Calculated properties

1. BaAuAl2Si (I4mm, No. 107): r2SCAN meta-GGA C11 116 GPa, C12 54.4 GPa, C13 50.7 GPa, C33 104 GPa, C44 59.0 GPa, C66 49.6 GPa
2. Ti4MnCo5 (P4/mmm, No. 123): r2SCAN meta-GGA Drude plasma energy ħΩ_p 3.31 eV, root mean square (RMS) electron velocity on the Fermi surface 3.46 ×10⁵ m/s, λ × ρ0 16.5 ×10⁻¹⁶ Ω m², ħω_p,min 2.88 eV, largest intraband plasma frequency 3.51 eV, resistivity–mean free path product along the best axis 14.9 ×10⁻¹⁶ Ω m²
3. MgMnRh2 (R-3m, No. 166): GGA-PBEsol ΔEf -0.27 eV atom⁻¹
4. ZnH2C4O4 (C2/c, No. 15), mobile holes (h⁺): HSE06+SOC thermopower at 900 K for a doping level of 1e+18 cm⁻³ 825 μV K⁻¹, thermopower at 900 K for a doping level of 1e+19 cm⁻³ 626 μV K⁻¹, thermopower at 900 K for a doping level of 1e+20 cm⁻³ 428 μV K⁻¹, thermopower at 900 K for a doping level of 1e+21 cm⁻³ 232 μV K⁻¹
5. NaCl-type KI(110) on a tetragonal CuInSe2(110) substrate: r²SCAN+rVV10 ideal work of separation 0.275 J/m2, shortest film–substrate distance 2.96 angstrom, interface dipole -1.29 eV
6. CaCu2O3 (Pmmn, No. 59): r2SCAN meta-GGA mean-field estimate of the ordering temperature 432 K, Curie-Weiss temperature θCW -309 K
7. α-Co2Si(001) on an orthorhombic K2S3(010) substrate, lattice match 3: r²SCAN+rVV10 shortest film–substrate distance 2.10 angstrom, interface dipole 0.923 eV
8. aluminium arsenide: HSE06+D3 calculated Eg^dir 3.16 eV, calculated electronic band gap Eg with SOC included 1.93 eV, ρ_calc 3.82 g/cc, decomposition energy ΔEd (compound minus competing phases) -547 meV atom⁻¹; vs measured: smallest direct gap 3.03 eV (zincblende, 300 K, excitonic gap, photoluminescence), band gap 2.13 eV (indirect), density 3.76 g/cm³ (zincblende, calculated from lattice parameter)
9. haydeeite (Cu3Mg(OH)6Cl2): r²SCAN+U+rVV10 Curie temp. 6.7 K, mean-field estimate of the ordering temperature 22 K, Curie-Weiss temperature θCW 22 K, bandwidth of the spin-wave dispersion 20 meV, magnon stiffness constant D 5.3 meV Å², exchange stiffness coefficient 0.03 pJ/m; vs measured: Curie temperature 4.2 K, Curie-Weiss temperature 20.6 K (haydeeite, single crystal, x about 1 in Cu(4-x)Mgx(OH)6Cl2, Curie-Weiss susceptibility)
10. monoclinic strontium metaniobate, W replacing Nb (WNb), at (0.01, 0.53, 0.14) on a 4e lattice site: HSE06 hybrid DFT (remark: further charges may be stable) trap level Et − Ev (0/+1) 4.03 eV, trap depth Ec − Et (0/+1) 0.50 eV
11. LaCoIrP2 (I-4m2, No. 119): r2SCAN meta-GGA compression modulus 120 GPa
12. NaBa4Ge3S10Cl (P63): r²SCAN+rVV10 mean Bader atomic volume of sodium 10.1 Å³, mean Bader atomic volume of barium 27.2 Å³, mean Bader atomic volume of germanium 12.8 Å³, mean Bader atomic volume of sulfur 31.6 Å³, mean Bader atomic volume of chlorine 32.8 Å³
13. α-quartz silicon(IV) oxide (P3221, No. 154), H replacing O (HO): r²SCAN with HSE06 band edges trap level Et − Ev (0/+1) 4.98 eV, trap depth Ec − Et (0/+1) 2.80 eV, trap level Et − Ev (-1/0) 5.28 eV, trap depth Ec − Et (-1/0) 2.50 eV
14. Fr2MgSe2 (Ibam, No. 72): r²SCAN+rVV10 Vzz at the Se nucleus -4.36 ×10²¹ V/m², η of the EFG at Se 0.17
15. Ti6IrBi (Pm-3): r²SCAN+SOC mean atomic volume 16.9 Å^3/atom
16. orthorhombic Gd2TiO5: r²SCAN shifted to the HSE06 gap long-wavelength limit of the optical refractive index n∞ 2.07, ε∞ 4.27, index of refraction n for 589 nm light 2.11, optical birefringence (λ → ∞) 0.049, refractive-index anisotropy at 589 nm 0.053, V-number 32
17. La2Sb0.5Bi0.5 (I4/mmm, No. 139), random-alloy phase: r²SCAN+rVV10 mixing energy per atom (ΔE_mix) -0.2 meV atom⁻¹, mixing enthalpy interaction parameter -0.002 eV per shared site, net spin moment ms 0.23 μ_B/atom, ρ_calc 7.38 g/cc, unit-cell volume increase over the Vegard value 0.2 %
18. NaAlS2 (R3m): HSE06+BSE Eb (lowest direct exciton) 0.439 eV, refractive index at 589 nm including excitonic effects 2.456
19. Ta2V5 (I4/mmm, No. 139): PET-OMAD-S (machine-learned potential) lowest ω_opt(Γ) (< 0 if imaginary) 28.17 cm⁻¹
20. SrRuB(001) slab (P4/nmm, No. 129): the study of adsorption in HSE06+D4 (starting from r²SCAN's structures) hydrogen adsorption energy E_ads at the HSE06-D4 level -0.52 eV
21. MgNiPd6 (P4/mmm): r²SCAN+SOC Ni orbital moment for magnetization along the c axis 0.087 μ_B, mL(Ni) with spins along the a direction 0.107 μ_B
22. Mg2Pt2Si3 (C2/m, No. 12): r2SCAN meta-GGA ΔEf -0.55 eV atom⁻¹
23. face-centered cubic Pt(100) on a 6H SiC(10-10) substrate: r²SCAN+rVV10 shortest film–substrate distance 2.05 angstrom, interface dipole 0.450 eV
24. a-HfLaAlOx (Hf:La:Al = 48:29:23): r²SCAN+rVV10 (remark: a learned potential made the glass) volumetric mass density 7.232 g/cc, Young's modulus 119.778 GPa, mean number of nearest neighbours around a cation 6.106, average nearest-neighbor bond length 2.188 angstrom, formation energy per atom (E_form) -3.647 eV atom⁻¹
25. La2PdAgAs2O2 (P-4m2, No. 115): r2SCAN meta-GGA Vzz at the La nucleus 10.9 ×10²¹ V/m², η of the EFG at La 0.00, abs(CQ) for La 54.4 MHz, highest NQR transition frequency for La 11.7 MHz, Vzz at the Ag nucleus 3.16 ×10²¹ V/m², η of the EFG at Ag 0.00
26. a-AlO (atomic ratio Al:O = 40:60), Au replacing Al (AuAl), avg. over sites: HSE06 hybrid DFT (remark: this method failed its lab check; a learned potential made the glass; the carrier often lies away from the defect) trap level Et − Ev (0/+1) 0.78 eV, trap depth Ec − Et (0/+1) 4.68 eV
27. thiospinel ZnCo2S4: r2SCAN meta-GGA magnetic moment per atom 0.00 μ_B/atom
28. CrCd3 (Pm-3m): MS0 (remark: not the ground state) mean atomic volume 19.4 Å^3/atom
29. GeAsTe3 (P-31m, No. 162), electrons in the conduction band: HSE06+SOC maximum PF/τ at 300 K with a Seebeck coefficient of at least 100 μV/K in magnitude 3.6 ×10¹⁰ W/(m K² s), maximum PF/τ at 600 K with a Seebeck coefficient of at least 100 μV/K in magnitude 24 ×10¹⁰ W/(m K² s)
30. HoBeB4 (Cmmm, No. 65): r2SCAN meta-GGA ΔEf -0.50 eV atom⁻¹
31. orthorhombic sodium borofluoride: r2SCAN meta-GGA shear modulus G 14.3 GPa, Young's modulus 36.9 GPa, negative ratio of transverse to axial strain 0.29, ρ_calc 2.62 g/cc, K 29.1 GPa, Ranganathan–Ostoja-Starzewski anisotropy index 3.2; vs measured: density 2.47 g/cm³ (orthorhombic)
32. Mg2CrIr5B2(100) slab (P4/mbm, No. 127), top layer B, then Ir: r2SCAN meta-GGA work function φ 5.04 eV